DFT results

Within r²SCAN, LiYPdGe in F-43m is found to have an electron density of states mass of 2.0 m_e, an effective density of conduction states at 300 K of 7e+19 per cm³, a distance to the next conduction band of 1.52 eV, a hole mass of 0.25 m_e, a hole density of states mass of 1.4 m_e and an effective density of valence states at 300 K of 4.3e+19 per cm³.
Within B3LYP, NiAs-type BaO (+2.4% uniaxial strain along [1-100]) is found to have a lowest optical phonon at the zone centre (negative if imaginary) of 72.08 cm⁻¹.
Within r²SCAN, YCoGa in C2/m, No. 12 is found to have a largest spin moment within a sphere of 1.32 μB.
Within r²SCAN+SOC, conduction electrons in Ga<sub>2</sub>AlTe<sub>3</sub> in C2/m, No. 12 is found to have a highest power factor over relaxation time (300 K) of 13 ×10¹⁰ W/(m K² s), a highest power factor over relaxation time (600 K) of 36 ×10¹⁰ W/(m K² s) and a highest power factor over relaxation time (900 K) of 65 ×10¹⁰ W/(m K² s).
Within r²SCAN+rVV10 with HSE06 band edges, a Th vacancy defect in ThNI in P4/nmm, No. 129 is found to have a transition level above valence band (+2/+1) of 1.32 eV, a transition level below conduction band (+2/+1) of 2.39 eV, a transition level above valence band (+1/-4) of 1.66 eV and a transition level below conduction band (+1/-4) of 2.06 eV.
BaTeF<sub>6</sub> in C2/m, No. 12 was studied in r²SCAN, where its volume equals 25.4 Å³/atom. Experimentally, BaTeF6 (Fdd2) has a volume of 16.11 Å³/atom (diffraction).
YAgZn in C2/m, No. 12 was studied in r²SCAN, where its plasma frequency equals 4.02 eV, its rms Fermi velocity equals 4.46 ×10⁵ m/s, its resistivity times mean free path equals 15.0 ×10⁻¹⁶ Ω m², its lowest plasma frequency equals 3.47 eV, its highest plasma frequency equals 4.29 eV and its resistivity times mean free path along best axis equals 12.4 ×10⁻¹⁶ Ω m².
The (10-11) surface of NaAu2Tl in P63/mmc was studied in r²SCAN, where its surface energy equals 0.46 J/m2.